Benchmark for rhombohedral Sb (R-3m)

Bulk modulus: expt.: 40.43 GPa (298 K, isothermal) | calculated: BEEF-vdW, Reuss's bound, as under hydrostatic pressure 18.2 GPa; HSE06 38.8 GPa; SevenNet-l3i5 (machine-learned potential) 38.33 GPa; HSEsol, Reuss's bound, as under hydrostatic pressure 40.9 GPa; r2SCAN+rVV10 40 GPa; rev-vdW-DF2, Reuss's bound, as under hydrostatic pressure 35.2 GPa; r2SCAN 34 GPa; AM05 40.5 GPa; PBE 34.2 GPa; rVV10 35.2 GPa; MACE-MPA-0 (machine-learned potential) 36.92 GPa; PBE0 36.9 GPa; PBEsol 44.56 GPa; optB86b-vdW 39.5 GPa
C33: expt.: 42.7 GPa (trigonal, single crystal, 298 K, adiabatic); 45 GPa (single crystal, 295 K); 44.6 GPa (single crystal, 298 K); 44.5 GPa (single crystal, 298 K) | calculated: r2SCAN+D4 39.3 GPa; SevenNet-l3i5 (machine-learned potential) 45.97 GPa; HSE06+D3 62.5 GPa; rVV10 38 GPa; BEEF-vdW 18.3 GPa; optB88-vdW 36.9 GPa; MS2 61.7 GPa; r2SCAN 31.6 GPa; PBE0 33.7 GPa; PBE 35.78 GPa; PBEsol 52.41 GPa; vdW-DF2 14.9 GPa; LDA 51.17 GPa; RPBE 20.7 GPa
Transverse speed of sound: expt.: 1800 m/s, or 1.8 km/s (295 K) | calculated: AM05 2.09 km/s; vdW-DF-cx 2.12 km/s; LDA 2.18 km/s; PBEsol 2.08 km/s; MS2 2.22 km/s; PET-OMat-S (machine-learned potential) 1.764 km/s; rev-vdW-DF2 2.02 km/s; SCAN 2.14 km/s; optB88-vdW 1.95 km/s; PBE 1.93 km/s; r2SCAN 1.96 km/s; vdW-DF3-opt2 2.05 km/s; r2SCAN+D3 2.1 km/s; r2SCAN+rVV10 2.09 km/s
C11: expt.: 101 GPa (trigonal, single crystal, 298 K); 99.4 GPa (single crystal, 298 K) | calculated: r2SCANh 100 GPa; r2SCAN 96.4 GPa; MACE-MPA-0 (machine-learned potential) 71.28 GPa; r2SCAN+D4 102 GPa; OFR2 114 GPa; HSE06+D3 121 GPa; MS2 108 GPa; PBE 88.81 GPa; rev-vdW-DF2 94.1 GPa; LDA 102.7 GPa; rVV10 86.3 GPa; PBEsol 100.9 GPa; AM05 101 GPa; PBE0 103 GPa
Entropy at 300 K: expt.: 45.7 J/(mol K) (standard entropy, 298.15 K, evaluated compilation) | calculated: PBEsol 46.11 J/(K mol Sb); PET-OMAD-S (machine-learned potential) 45.14 J/(K mol Sb)
Melting point: expt.: 630 °C, or 903 K (metallic, hexagonal); 630.74 °C, or 903.89 K (freezing point); 630.5 °C, or 903.6 K (alpha (grey), rhombohedral); 904 K (rhombohedral) | calculated: PBEsol 754.2 K
Poisson's ratio: expt.: 0.251 | calculated: optB88-vdW 0.223; revPBE 0.216; r2SCAN+rVV10 0.21; PBE 0.218; vdW-DF-cx 0.218; PBE0 0.207; HSE06+D3 0.192; PBEsol 0.23; LDA 0.223; r2SCAN 0.209; vdW-DF3-opt2 0.217; vdW-DF2 0.269; MS2 0.22; rev-vdW-DF2 0.216
Cohesive energy: expt.: 262 kJ/mol, or 2.72 eV per atom (heat of atomization); 262.3 kJ/mol, or 2.719 eV per atom (sublimation enthalpy at 298 K) | calculated: r2SCAN 2.55 eV/atom; r2SCAN+rVV10 2.8 eV/atom; PBE 2.7 eV/atom
Highest zone-center phonon (calculated without LO-TO splitting): expt.: 149.2 cm⁻¹ (rhombohedral beta-phase (grey arsenic type), Raman spectroscopy); 150.1 cm⁻¹ (rhombohedral beta-antimony, Raman microscopy); 150 cm⁻¹ (at room temperature, by Raman spectroscopy, on crystalline antimony of 99.999% purity) | calculated: SevenNet-0 (machine-learned potential) 135.8 cm⁻¹; r2SCAN+rVV10 153 cm⁻¹; PBE+D3(BJ) 142.7 cm⁻¹; SevenNet-l3i5 (machine-learned potential) 150.1 cm⁻¹; PBEsol 137.9 cm⁻¹; WC 136.4 cm⁻¹; HSE12 173.4 cm⁻¹; PET-OMAD-S (machine-learned potential) 135.1 cm⁻¹; HSE06 167.2 cm⁻¹; HSE12s 167.9 cm⁻¹; r2SCAN 157.4 cm⁻¹; PBE+D3 146 cm⁻¹; PBE 146 cm⁻¹; LDA 146.1 cm⁻¹
C12: expt.: 30.9 GPa (single crystal, 298 K); 34.5 GPa (single crystal, 295 K); 32.2 GPa (α-As type) | calculated: r2SCAN+D3 25.3 GPa; r2SCAN+D4 25.4 GPa; PBE 23.6 GPa; PBE0 30.1 GPa; revPBE 21.9 GPa; r2SCAN 25.2 GPa; optB86b-vdW 23 GPa; r2SCAN0 33.2 GPa; rVV10 22.6 GPa; LDA 27 GPa; PBEsol 27.59 GPa; RPBE 21.5 GPa; vdW-DF-cx 24.3 GPa; BEEF-vdW 21.8 GPa